When Y3Mg7Ir4 (C2/m, no. 12) is calculated with r²SCAN, the energy of formation is -0.49 eV/atom. We ran r²SCAN+rVV10 on ordered CdSe0.5S0.5 (P3m1, no. 156) and found that its mean on site force constant (Cd) is 93 N/m, its mean on site force constant (Se) is 125 N/m and its mean on site force constant (S) is 119 N/m. When In8P3Sb5 (Cm) is calculated with N12, the volume is 30.8 Å³/atom. We ran r²SCAN+U shifted to the HSE06 gap on CsZnMnF6 (Imma, no. 74) and found that its refractive index at long wavelengths is 1.53, its electronic permittivity is 2.33, its refractive index at 589 nm is 1.54, its birefringence at long wavelengths is 0.053, its birefringence at 589 nm is 0.059 and its Abbe number is 44. When Sr3AlO (Pm-3m, no. 221) (fixed Sr3InO cell) is calculated with HSE06, the density of states within about 0.2 eV of the Fermi level is 0.409 states/eV per atom. We ran r²SCAN with HSE06 band edges on cubic SrTiO3 (remark: The perfect crystal gains by a distortion that a defect or a carrier set off in another calculation, so it is probably unstable at 0 K, and these numbers are for the undistorted form) and found that its p type limit above valence band is 1.09 eV. When Rb2CaCeS4 (P2/m) is calculated with r²SCAN+rVV10, the volume is 28.0 Å³/atom. We ran r²SCAN on AlB5N6 (C2) and found that its energy of formation is -1.19 eV/atom. Experimentally, CuCl2 (C2/m) has an ordered moment of 0.5 μB (for Cu, at 2 K, by neutron diffraction, on a powder). When tolbachite (CuCl2) (C2/m) is calculated with revPBE+D3, the spin moment of Cu is 0.48 μB. When SrCaCoF7 (Pnma, no. 62) is calculated with r²SCAN+U, the largest spin moment within a sphere is 3.12 μB and the best other order less best altermagnet is -0.1 meV per magnetic atom. We ran r²SCAN on Ba2LaNbO6 (I4/m) and found that its energy of formation is -3.30 eV/atom. When Mg2MnVN4 (Pmn21, no. 31) is calculated with r²SCAN, the mean Bader basin volume (Mg) is 5.2 Å³, the mean Bader basin volume (Mn) is 9.9 Å³, the mean Bader basin volume (V) is 7.9 Å³ and the mean Bader basin volume (N) is 16.5 Å³.